hybrid DFT (HSE06) predicts that a Te-site vacancy (V(Te)) in GaBiTeO₆ [#149] has a (-2/-6) CTL above the VBM of 1.41 eV and a (-2/-6) CTL below the CBM of 2.17 eV.
DFT (r2SCAN) predicts that CdZnHgMgS₄ [#8] has an average electron effective mass of 0.16 m₀.
DFT (r2SCAN) predicts that Cu₅Pd₂Mn [#55] has a magnetization M of 0.00 Bohr magnetons per atom.
r2SCAN+U+rVV10 predicts that MnNa₂Cl₆ [#148] has an energy above hull (E_hull) of 14 meV per atom and a density ρ of 2.55 g/cm^3.
a dielectric-dependent hybrid + spin-orbit coupling predicts that the interface of Sr₀.₅Pb₀.₅SnO₃ with LaInO₃ on LaInO₃(001) has a valence band offset ΔE_v (positive if lower in the second layer) of 0.360 eV, a calculated E_g(first layer) of 3.114 eV and a calculated E_g(second layer) of 4.780 eV.
DFT (r2SCAN) gives Ni5Zn [P-62m] a reflectance at a wavelength of 450 nm of 60 %, a reflectance at a wavelength of 550 nm of 64 %, a reflectance at a wavelength of 633 nm of 68 % and a reflectance at a wavelength of 650 nm of 69 %.
DFT (r2SCAN) gives IrRh₃Ca₂Ge₄ [#115] an elastic tensor component C11 of 216 GPa, an elastic tensor component C12 of 89.5 GPa, an elastic tensor component C13 of 69.5 GPa, an elastic tensor component C33 of 171 GPa, an elastic tensor component C44 of 58.3 GPa and an elastic tensor component C66 of 95.0 GPa.
HSE06+BSE gives rock-salt SrO [#225] a refractive index at 589 nm including excitonic effects of 2.083. Measurements on it find a refractive index of 1.87 (average index).
hybrid DFT (HSE06) gives GaZn₂AgSe₄ [#121] a calculated minimum direct band gap of 1.84 eV.
DFT (r2SCAN) predicts that Au₂Pd₅Mn [#55] has a distance between the nearest manganese and palladium atoms of 2.76 Å and a distance between the nearest palladium and gold atoms of 2.77 Å.
DFT (r2SCAN) predicts that Cd₂Zn₂S₂SeTe [#39] has a V/N of 25.3 Å^3/atom.
DFT (r2SCAN) predicts that PdNi₂V [#139] has a mean net atomic charge of V from Bader analysis of 1.20 e, a mean net atomic charge of Ni from Bader analysis of -0.25 e and a mean net atomic charge of Pd from Bader analysis of -0.70 e.
DFT (r2SCAN) predicts that Pt₂Pd₂Co(001) [#139] (Pd-terminated, with Pt beneath) has a vertical relaxation of surface palladium (negative towards the centre of the slab) of -0.04 Å.
DFT (r2SCAN) predicts that SnWO₄ [#198] has a lattice parameter a of 7.346 Å, a density ρ of 6.141 g/cm^3 and an avg. NN distance r_NN of 1.851 Å. When it is measured, a = 7.299 Å.
DFT (r2SCAN) predicts that CdAl4O7 [C2/c] has an average phonon frequency of the Cd atoms of 127 cm^-1, an average phonon frequency of the Al atoms of 474 cm^-1 and an average phonon frequency of the O atoms of 497 cm^-1.
r2SCAN+rVV10 with HSE06 band edges gives Ba vacancy in Ba2GeTe2Se2 [P21/m] (site 2e at 0.23 0.25 0.56, in the growth that favours it most) a ΔH_f (E_F = E_VBM + E_g/2) of 1.07 eV.
AM05 gives LiAgNaSb [#186] a lowest zone-center optical phonon frequency (negative if imaginary) of 40.31 cm^-1.
DFT (r2SCAN) gives Mo₂MgSi₂ [#127] an average interband dielectric loss factor ε″ over the 800–2500 nm band of 8.0.
DFT (r2SCAN) predicts that Sr2Pd4Ge3Si [P-4m2] has a Si 3p orbital occupancy per atom of 3.0 and an occupied Si 3p band centre relative to E_F of -3.08 eV.
r2SCAN+rVV10 gives orthorhombic CaSnO₃(001) deposited on cubic SiGe(110), coincidence cell 2 a work of separation of 2.39 J/m^2, a d_min (film–substrate) of 1.64 Å and a dipole potential step across the interface of -0.648 eV.
r2SCAN + spin-orbit coupling gives PdIr₂Ni [#166] a spin magnetisation of 0.13 T.
r2SCAN+rVV10 predicts that TiTe₃ [#11] has a titanium 3d density of states at the Fermi energy per eV per titanium atom of 0.39, a tellurium 5s density of states at the Fermi energy per eV per tellurium atom of 0.015 and a tellurium 5p density of states at the Fermi energy per eV per tellurium atom of 0.29.
r2SCAN+D3(BJ) gives HfTe₂ [#186] (-0.8% biaxial strain in the (0001) plane) an ε_zz (z normal to the (0001) plane) of 0.428 %.
r2SCAN+U gives OsCrAcO₆ [#149] a mean net atomic charge of Cr from Bader analysis of 1.91 e, a mean net atomic charge of Ac from Bader analysis of 2.42 e, a mean net atomic charge of Os from Bader analysis of 2.52 e and a mean net atomic charge of O from Bader analysis of -1.14 e.